Computed values

Q: What does SevenNet-l3i5 (machine-learned potential) give for B2 RuAl (No. 221) (+1.6% uniaxial strain parallel to [110])?
A: The E_strain is 1.650 meV atom⁻¹ and the uniaxial stress (+ tensile, − compressive) is 2.430 GPa.

Task: estimate the PET-OMAD-S (machine-learned potential) result for ordered Ga0.5Al0.5As (No. 156) (+2.4% uniaxial strain parallel to [0001]).
Answer: E_strain 5.249 meV atom⁻¹ and uniaxial stress (+ tensile, − compressive) 3.025 GPa

Task: estimate the DFT (r2SCAN) result for MgNi2Ge (No. 225).
Answer: volume 12 Å³/atom

Q: What does DFT (PBEsol) give for CdAs2 (I4122) (at 0.5 GPa) (remark: doubtful: the gap is so narrow that the bands may be inverted)?
A: The CBM effective mass is 0.20 m_e.
Experimentally, CdAs2 (I4122) at ambient pressure has an electron mass of 0.2 m_e.

Task: estimate the DFT (PBEsol) result for half-Heusler ScPtSb (F-43m) (remark: without LO-TO splitting).
Answer: highest-frequency Γ mode without LO–TO splitting 229 cm^-1

Task: estimate the r2SCAN+D3 result for KBa2NH2 (P-3m1).
Answer: D_calc 3.95 g/cc and E_compound − E_competing phases 24 meV atom⁻¹

Q: What does VASP (PBEsol) give for MoSe2 containing 10^20.7 Ta atoms/cm³, grown at 900 °C and anion richness 0.8 (0 = anion-poor, 1 = anion-rich)?
A: The log₁₀(p/cm⁻³) is 20.70, the common logarithm of the solubility per cubic centimeter is 20.95 and the supersaturation (μ − μ_sat) is -0.155 eV.

Task: estimate the DFT (PBE) result for K (Im-3m) (-2.4% biaxial strain in the (110) plane).
Answer: volume 62 Å³/atom
In experiments on unstrained K (Im-3m), the volume is 75.62 Å³/atom (diffraction).

Q: What does r2SCAN+rVV10 give for K3Au3Bi2 (No. 217)?
A: The D_calc is 7.83 g/cc, the E_compound − E_competing phases is 148 meV atom⁻¹ and the E_coh per atom is 2.67 eV atom⁻¹.

Task: estimate the DFT (r2SCAN) result for Y3Tc3Ga8 (No. 71).
Answer: formation energy -0.5 eV atom⁻¹

Task: estimate the r2SCAN fit to orders result for Li2Fe5S8 (P1) (transition: Curie).
Answer: θ_CW (fit to energies of magnetic configurations) -2351 K

Q: What does DFT (r2SCAN) give for KCO3 (No. 14)?
A: The net magnetization is 0.0 Bohr magnetons per atom.

Task: estimate the HSE06@PBE result for Hf2ZrS6 (No. 164) (under +1.5% shear between [11-20] and [1-100]).
Answer: calculated VBM–CBM gap 1.7 eV

Task: estimate the DFT (PBEsol) result for Cu2InGaTe4 (No. 82) (-1.5% uniaxial strain parallel to [001]).
Answer: calculated VBM–CBM gap 0.2 eV
When Cu2InGaTe4 (alloy, I-42d) is measured, the band gap is 1.27 eV (film, optical absorption).

Q: What does r2SCAN+rVV10 give for Th2O3Se (No. 129)?
A: The volume is 17 Å³/atom.

Task: estimate the DFT (r2SCAN) result for SrGdPt8B2 (No. 191).
Answer: formation energy -0.8 eV atom⁻¹